DFT results

GaWO4F (space group P4/nmm) | HSE06+BSE | binding energy E_b of the lowest-energy direct exciton 1.449 eV | lowest dipole-allowed exciton energy 4.319 eV | n(589 nm) with excitonic effects 1.871
K3Ce2AcSe6 (space group C2/m) | r2SCAN+rVV10 shifted to the HSE06 gap | direct optical absorption onset E_onset at 1 μm⁻¹ 3.31 eV | calculated blueshift of the absorption onset from the bandgap 0.21 eV | direct optical absorption onset E_onset at 10 μm⁻¹ 5.11 eV | direct contribution to the absorption coefficient at 589 nm 0.00 per μm | theoretical maximum power conversion efficiency of a 0.5 μm thick solar cell from direct absorption 1.1 %
V5C2 (space group C2/m) | r²SCAN | net magnetic moment μ 0.00 Bohr magnetons per atom
Ba2InO3Br (space group P4/nmm), +1% biaxial strain in the (001) plane | r2SCAN+D3(BJ) | average volume per atom 20.1 Å³ per atom
Mn2Fe3Co6Ge (space group Immm) | r²SCAN | ΔH_f -0.24 eV per atom
LaPO4 (lanthanum phosphate) (space group P21/c) | r2SCANh | modulus of elasticity in shear (isotropic) 54.9 GPa | polycrystalline elastic modulus E 143 GPa | Poisson's ratio of a randomly oriented polycrystal 0.299 | second-order elastic constant C11 257 GPa | second-order elastic constant C12 74.8 GPa | second-order elastic constant C13 71.8 GPa; vs observed: shear modulus 58 GPa (polycrystal), Young's modulus 133 GPa (polycrystal), Poisson's ratio 0.28 (monazite)
anatase titanium dioxide (space group I41/amd), interstitial silver (Ag_i) diffusion, q = +2, unpaired electrons: 1 | HSE06 | barrier to long-range migration in three dimensions 1.01 eV
SnPbGe2Si8 (space group P1), biaxially strained by -1.2% in the (010) plane | GGA-PBEsol | average volume per atom 22.4 Å³ per atom
Cr2MnSnN (space group P4/mmm) | r²SCAN | CIELAB lightness L* 75 | a* (CIELAB colour) 2 | CIELAB yellow-blue coordinate b* 5 | CIE 1976 a,b chroma 5
HgAl2S4 (space group Fd-3m), at 600 K | r²SCAN | frequency at 50% cumulative lattice thermal conductivity 61 cm⁻¹ | frequency at 90% cumulative lattice thermal conductivity 233 cm⁻¹
pyrochlore Y2Pt2O7 | r²SCAN | strongest IR peak position 618 cm⁻¹ | intensity of the strongest IR band 3119 km/mol | IR intensity summed over all modes 6635 km/mol | ω_LO,max 682 cm⁻¹
YAgAl3 (space group I4mm) | r²SCAN | ε_1 at 633 nm -0.77 | imaginary permittivity ε″ at 633 nm 28
LiTlCdSe3 (space group Cm) | r2SCAN+rVV10 | electron effective mass m_n* (density of states) 0.14 m₀ | effective density of states for electrons at T = 300 K 1.4e+18 cm⁻³ | energy separation between the two lowest conduction bands 2.73 eV | hole mass 0.88 m₀ | hole density-of-states effective mass 1.6 m₀ | VB effective density of states at 300 K 5e+19 cm⁻³
GaTaO4 (space group C2/m) | HSE06 | calculated smallest direct band-gap energy E_g,dir 6.13 eV | calculated band-gap energy (incl. SOC) 5.82 eV; vs observed: GaTaO4 (P2/c): band gap 4.61 eV (powder, diffuse reflectance)
Rb3Gd(PO4)2 (space group P-3m1) | r²SCAN | Weiss constant θ -0.37 K
TiCuGa (space group P-62m) | r2SCAN+SOC | ΔH_f -0.32 eV per atom
ScIr3 (space group I4/mmm) | r²SCAN | Sc–Ir nearest-neighbor distance 2.72 Å | Ir–Ir nearest-neighbor distance 2.75 Å
MgZr6In (space group Pm-3) | r²SCAN | ΔH_f -0.09 eV per atom
ZnRuO4 (space group P2/c) | r²SCAN | mean local plus induced spin moment per Ru atom 1.64 μB
Cr2Ni (space group Fmmm) | LDA | electronic DOS in a window of about ±0.2 eV centered on the Fermi energy 0.902 states/eV per atom | Fermi-surface average of v_F 3.267 10⁵ m/s
PdBi (space group P63/mmc) | r2SCAN+rVV10 | incompressibility 106 GPa
W3Se4 (space group R-3) | GGA-PBEsol | calculated band-gap energy 0.00 eV
MnFe2PtNi2 (space group P2/m) | AM05 | calculated band-gap energy 0.00 eV
C9H12O5 (space group P21) | r2SCAN+rVV10 | conduction-band effective mass 3.00 m₀
CsSmS2 (space group P63/mmc), electrons in the conduction band | r2SCAN with spin–orbit coupling | Seebeck coefficient (1e+18 cm⁻³ doping, 600 K) -612 uV/K | Seebeck coefficient (1e+19 cm⁻³ doping, 600 K) -414 uV/K | Seebeck coefficient (1e+20 cm⁻³ doping, 600 K) -222 uV/K | Seebeck coefficient (1e+21 cm⁻³ doping, 600 K) -70 uV/K
Bi2Ge3O9 (space group P63/m), F on O's site, site 12i at 0.08 0.65 0.6, in the growth that favours it most | r2SCAN with HSE06 band edges | defect formation energy of the +1 charge state for E_F at the valence band edge -1.77 eV | defect formation energy of the -1 charge state for E_F at the valence band edge 4.10 eV
Ti2TaVC4 (space group P2/m) | r²SCAN | bulk modulus (K) 283 GPa
Ba2La2ZnW2O12 (space group R-3) | r2SCAN shifted to the HSE06 gap | direct optical absorption onset E_onset at 1 μm⁻¹ 4.83 eV | calculated blueshift of the absorption onset from the bandgap 0.08 eV | direct optical absorption onset E_onset at 10 μm⁻¹ 4.90 eV | direct contribution to the absorption coefficient at 589 nm 0.00 per μm | theoretical maximum power conversion efficiency of a 0.5 μm thick solar cell from direct absorption 0.0 %
ZrTiFe (space group Imma) | r²SCAN | average volume per atom 16.9 Å³ per atom
MgCd2ZnO4 (space group Imma), V_Zn center | r2SCAN with HSE06 band edges | charge-state transition level (2-/1-) referenced to the VBM 0.49 eV | charge-state transition level (2-/1-) under the CBM 1.44 eV
hexagonal perovskite Ba5Ta4O15 (0001) covered by cubic SrS (100) | r2SCAN+rVV10 | interfacial work of separation 0.486 J/m2 | shortest nearest-neighbor distance across the interface 2.69 Å | interfacial dipole energy 1.40 eV
CdAlAsSe (space group R3m) | r2SCAN+rVV10 | ΔH_f -0.66 eV per atom